Calculated properties

Within DFT-HSE06, C8H7Br3N2O3 (#2) is found to have a calculated band gap of 4.1 eV. GdFePoO6 (#163) was studied in DFT-HSE06, where its calculated band gap equals 2.5 eV. Hf2As2TeS (#44) was studied in DFT-HSE06, where its calculated band gap equals 0.0 eV. Ag4AuRu3(SO4)8 (C2/m) was studied in DFT-HSE06, where its calculated band gap equals 0.6 eV. Within DFT-r2SCAN, Gd3Ni19B10 (C2/m) is found to have a calculated band gap of 0.0 eV. Within DFT-r2SCAN, Sr2ScAlO5 (#36) is found to have a calculated band gap of 4.5 eV. Ba2PtB10 (#55) was studied in DFT-HSE06, where its calculated band gap equals 0.1 eV. kutnahorite (CaMn(CO3)2) was studied in DFT-HSE06, where its calculated band gap equals 5.6 eV. ordered HfSe1.5Te0.5 (#156) (-2.25% uniaxial strain along [1-100]) was studied in optB88-vdW, where its calculated band gap equals 0.0 eV. Within DFT-HSE06, C12H10AgN3O5 (#5) is found to have a calculated band gap of 3.3 eV. Within OFR2, HgInGa4Se8 (P-42m) (-0.5% biaxial strain in the (001) plane) is found to have a calculated band gap of 0.0 eV. Within DFT-HSE06, K2OsO2F4 (I4/mmm) is found to have a calculated band gap of 3.1 eV. ZnPt12O16 (#202) was studied in DFT-HSE06, where its calculated band gap equals 0.0 eV. Within DFT-PBEsol, AuIn5S4Se4 (#111) (remark: doubtful: the gap is so narrow that the bands may be crossed or inverted) is found to have a calculated band gap of 0.0 eV. SnSiP (Cmcm) was studied in DFT-HSE06, where its calculated band gap equals 0.0 eV. C20H17ClN2O4 (#1) (at 2 GPa) was studied in PBEsol0, where its calculated band gap equals 4.8 eV. Sc6CO5 (#12) was studied in DFT-HSE06, where its calculated band gap equals 0.0 eV. Within r2SCAN+rVV10, Li2OsCl6 (R-3) is found to have a calculated band gap of 0.0 eV. Tl2Cu3CrF12 (#12) was studied in DFT-HSE06, where its calculated band gap equals 0.0 eV. MgAu6Zn8 (#148) was studied in DFT-r2SCAN, where its calculated band gap equals 0.0 eV. GaSi3N5 (#33) was studied in DFT-r2SCAN, where its calculated band gap equals 4.0 eV. Within DFT (LDA), La4IrO7 (#12) is found to have a calculated band gap of 0.0 eV. Within DFT-HSE06, Ho2Cu2O5 (#33) (remark: 4f levels left out) is found to have a calculated band gap of 3.6 eV. La4Tl2O (#139) was studied in r2SCAN+D3(BJ)-ATM, where its calculated band gap equals 0.0 eV. As measured, unstrained InSe (P63/mmc) has a band gap of 1.34 eV (single crystal, 17 K, optical absorption edge). β-indium monoselenide (+1% uniaxial strain along [0001]) was studied in HSE06+D3, where its calculated band gap equals 1.3 eV. Ba6Sc2Ti4O17 (#194) was studied in DFT-HSE06, where its calculated band gap equals 4.2 eV. Rb2MnBr2Cl2 (#139) (1 + 1 superlattice) was studied in DFT-HSE06 (remark: not the ground state), where its calculated band gap equals 4.0 eV. Within DFT-r2SCAN, Y4Rh3Ir (P4/mmm) is found to have a calculated band gap of 0.0 eV. ScCuAl4Ge2 (R-3m) was studied in DFT-r2SCAN, where its calculated band gap equals 0.0 eV. Within DFT-HSE06, CsK2HgF6 (#14) is found to have a calculated band gap of 1.7 eV. Within DFT-HSE06, LiSiS2 (P2/m) is found to have a calculated band gap of 2.9 eV. Within DFT-HSE06, ordered Rh5Sn0.5Ge2.5 (#6) (-1.5% biaxial strain in the (001) plane) is found to have a calculated band gap of 0.0 eV.